Values from experiment

| composition | volume of the conventional unit cell [Å³], experimental |
|---|---|
| FePt (P4/mmm, Z = 1, diffraction) | 27.41 |
| ErTlS2 (R-3m, hexagonal axes, Z = 3, diffraction) | 304.9 |
| KLaTiO4 (P4/nmm, 14 atoms per cell, 298 K, diffraction) | 198.8 |
| CsSe4 (Pbcm, Z = 16, diffraction) | 2645 |